DFT results

Calculations on sodium indium gallium hydride (Na₂InGaH₄) in Amm2, #38 with r2SCAN (remark: doubtful: two programs disagree under PBEsol) yield a mean electronic relative permittivity of 6.259 and a long-wavelength refractive index (mean over directions) of 2.502.
Calculations on Li2PbGeS4 in I-42m (+2.4% uniaxial strain along [001]) with HLE16 yield a mean electronic relative permittivity of 5.543, a long-wavelength refractive index (mean over directions) of 2.354 and a birefringence (extraordinary less ordinary index) of -0.027.
With PBEsol, we obtain for cesium gallium chloride (CsGaCl₃) in P-1, #2 a mean electronic relative permittivity of 2.740 and a long-wavelength refractive index (mean over directions) of 1.655.
With PBEsol, we obtain for ZnSF in C2, #5 a mean electronic relative permittivity of 3.408 and a long-wavelength refractive index (mean over directions) of 1.846.
Calculations on zirconium palladium germanide (ZrPdGe) in F-43m, #216 (in the TiPdGe lattice) with PBEsol (remark: doubtful) yield a mean electronic relative permittivity of 18.00 and a long-wavelength refractive index (mean over directions) of 4.243.
With PBEsol, we obtain for Ga3AlN4 in Cm (remark: doubtful) a mean electronic relative permittivity of 9.227 and a long-wavelength refractive index (mean over directions) of 3.038.
Calculations on lead sulfide in P2₁/m, #11 (3 GPa) with HLE16 yield a mean electronic relative permittivity of 7.590 and a long-wavelength refractive index (mean over directions) of 2.755. In the lab, PbS (Fm-3m) at ambient pressure shows an electronic permittivity of 17 (infrared refractive index) and a refractive index of 3.9 (at 589 nm).
With r2SCAN, we obtain for Mg₄AsPN₆ in Cm, #8 a mean electronic relative permittivity of 4.178 and a long-wavelength refractive index (mean over directions) of 2.044.
With AK13, we obtain for cesium strontium iridium hydride (CsSrIrH₆) in F-43m, #216 a mean electronic relative permittivity of 2.904, a long-wavelength refractive index (mean over directions) of 1.704 and a birefringence (extraordinary less ordinary index) of 0.000.
With r2SCAN, we obtain for cesium sodium niobium oxide (CsNaNb₂O₆) in Pm, #6 a mean electronic relative permittivity of 3.978 and a long-wavelength refractive index (mean over directions) of 1.995.
With r2SCAN, we obtain for Zn₃MgS₂Se₂ in Pm, #6 a mean electronic relative permittivity of 5.387 and a long-wavelength refractive index (mean over directions) of 2.321.
With PBEsol, we obtain for BaSr2Al2MoO9 in P-3m1 a mean electronic relative permittivity of 5.150 and a long-wavelength refractive index (mean over directions) of 2.269.
With PBEsol, we obtain for Ga4AlP3As2 in R3m (-1.5% biaxial strain in the (10-10) plane) (remark: doubtful) a mean electronic relative permittivity of 10.91 and a long-wavelength refractive index (mean over directions) of 3.303.
With PBEsol, we obtain for Li3Zr3PdPt2Ga3 in Imm2 (remark: doubtful) a mean electronic relative permittivity of 18.49 and a long-wavelength refractive index (mean over directions) of 4.300.
Calculations on Pt2Ge2TeS in P21 with PBEsol (remark: doubtful) yield a mean electronic relative permittivity of 25.50 and a long-wavelength refractive index (mean over directions) of 5.050.
Calculations on Mg₂STe in I-42d, #122 with PBEsol yield a mean electronic relative permittivity of 5.074, a long-wavelength refractive index (mean over directions) of 2.253 and a birefringence (extraordinary less ordinary index) of 0.010.